rhombohedral MnGe$_3$Br$_8$ (space group R$\bar{3}$m) | r2SCAN+U+rVV10 | AFM ordering temperature (T$_N$) 0.65 K | mean-field estimate of the ordering temperature 1.9 K | θ$_{CW}$ -5.7 K | magnon band width 0.39 meV | spin-wave velocity along the fastest direction 0.33 km s⁻¹
nickel(II) orthosilicate spinel, +1% equibiaxial strain in (001) | rigid-ion Morse (force field) | average volume per atom 9.6 Å^3/atom [expt.: unstrained Ni2SiO4 (Fd-3m): volume 9.30 Å³/atom (293 K, diffraction)]
cubic InCuNiHf (space group F$\bar{4}$3m) | DFT-r2SCAN | formation energy -0.34 eV per atom
tetragonal PdNiNb$_6$ (space group I4/mmm) | DFT-r2SCAN | mean Bader atomic volume of niobium 16.4 Å3 | mean Bader atomic volume of nickel 16.0 Å3 | mean Bader atomic volume of palladium 19.5 Å3
monoclinic NbZrTe$_4$ (space group C2/m), isolated sheet, 2L | r2SCAN+D3(BJ) | cleaving energy 0.45 J/m²
ZnAlAsS (space group Pmn21) | DD-RSH-CAM with spin-orbit coupling | computed energy band gap 2.82 eV
La2MgCrO6 (space group C2/m) | r2SCAN+U | crystal density 6.34 g/cm³
tetragonal ZrGeTe (space group P4/nmm) | DFT-r2SCAN | mean Bader atomic volume of zirconium 15.0 Å3 | mean Bader atomic volume of germanium 20.2 Å3 | mean Bader atomic volume of tellurium 36.3 Å3
monoclinic SnBeAsP (space group Cc) | r2SCAN+SOC (remark: The undoped crystal's own electrons and holes change the coefficient by 10 μV/K or more up to 10¹⁸ per cm³ at 900 K, and the second set's often at heavier doping and lower temperature too. Those values hang on the gap, and on giving electrons and holes the same relaxation time. r2SCAN usually makes a gap too narrow. HSE06 gives these bands a gap of 1.34 eV) | electrical conductivity per relaxation time σ/τ of the undoped material in its most conductive direction at 600 K 0.00071 ×10¹⁸ per Ω m s | electrical conductivity per relaxation time σ/τ of the undoped material in its most conductive direction at 900 K 0.030 ×10¹⁸ per Ω m s | undoped σ/τ along the second-best conducting axis at 600 K 0.00047 ×10¹⁸ per Ω m s | undoped σ/τ along the second-best conducting axis at 900 K 0.022 ×10¹⁸ per Ω m s | intrinsic conductivity per relaxation time σ/τ at 600 K along the least conductive axis 0.00020 ×10¹⁸ per Ω m s | intrinsic conductivity per relaxation time σ/τ at 900 K along the least conductive axis 0.0098 ×10¹⁸ per Ω m s
orthorhombic Be$_2$LaB$_2$O$_6$F (space group Pmn2$_1$) | r2SCAN+rVV10 | rigidity modulus 109 GPa | Young's modulus 269 GPa
monoclinic PaYCa$_2$N$_4$ (space group P2/m) | r2SCAN shifted to the HSE06 gap | n(589 nm) nearly ⊥ ab 2.63 | principal refractive index at 589 nm (5° from a) 2.80 | b-axis refractive index at 589 nm 2.83
tetragonal AuNi$_4$La$_2$P$_3$ (space group P$\bar{4}$m2) | DFT-r2SCAN | 5d-projected electron count per La site in the occupied bands 2.3 | occupied La 5d band centre relative to E$_F$ -3.21 eV | 4f-projected electron count per La site in the occupied bands 0.2 | occupied La 4f band centre relative to E$_F$ -2.16 eV | 3d-projected electron count per Ni site in the occupied bands 8.9 | occupied Ni 3d band centre relative to E$_F$ -1.91 eV
Co3Te4 (space group R-3m) | PBEsol+DMFT | highest long-lived on-site d-electron moment in the paramagnetic (PM) phase 0.451 μB | largest instantaneous d-shell magnetic moment 1.481 μB
monoclinic U$_3$HgRb$_2$S$_8$ (space group Cm) | r2SCAN+rVV10 | magnetic polarization J 0.11 T | DOS spin polarization at E$_F$ 100 %
Mn(AsF6)2 (space group I-42d) | r2SCAN+U | rate of change of the band gap with pressure -134 meV/GPa | computed derivative of the band gap with respect to ln V 2.67 eV | computed derivative of the smallest direct gap with respect to ln V 2.67 eV | slope of ln(magnetic moment) vs. ln(volume) 0.00 | bulk modulus of elasticity 19.9 GPa
trigonal SbSeF (space group P3m1) | DFT-r2SCAN | r²SCAN energy gap without spin-orbit interaction 0.93 eV
tetragonal AlZn$_2$LiS$_4$ (space group I$\bar{4}$), (100) facet | DFT-r2SCAN | surface energy σ 0.94 J/m²
hexagonal CoMnP (space group P$\bar{6}$2m) | optB88-vdW | DOS near E$_F$ (about ±0.2 eV) 0.622 states/eV per atom | spin polarization ratio near the Fermi energy -29.72 % | largest atomic spin magnetic moment 2.709 μB
jamesonite FePb$_4$Sb$_6$S$_{14}$ | r2SCAN+rVV10 | bulk modulus B$_0$ 37 GPa
orthorhombic Ga$_5$Ir$_6$Mn (space group Immm) | DFT-r2SCAN | mean Bader atomic volume of manganese 9.3 Å3 | mean Bader atomic volume of iridium 18.0 Å3 | mean Bader atomic volume of gallium 9.7 Å3
rhombohedral RuTi$_3$CN$_3$ (space group R3m) | PET-MAD-S 1.6 (machine-learned potential) (remark: doubtful: the cell is unstable against strain in DFT) | stiffness matrix element C11 448.6 GPa | stiffness matrix element C12 174.2 GPa | stiffness matrix element C13 111.8 GPa | stiffness matrix element C33 281.0 GPa | stiffness matrix element C44 -4.49 GPa
Mo4RuPd3 (space group P4mm) | DFT-PBEsol | average volume per atom 14.8 Å^3/atom
C10H16Cl6 (space group C2/c) | r2SCAN+rVV10 | rigidity modulus 5.7 GPa | Young's modulus 14.9 GPa | Poisson's ratio σ 0.31 | crystal density 1.64 g/cm³ | bulk modulus of elasticity 13.1 GPa | universal anisotropy index A^U 3.0
monoclinic Mn$_4$As$_3$ (space group C2/m) | DFT-r2SCAN | mean Bader atomic volume of manganese 12.4 Å3 | mean Bader atomic volume of arsenic 23.5 Å3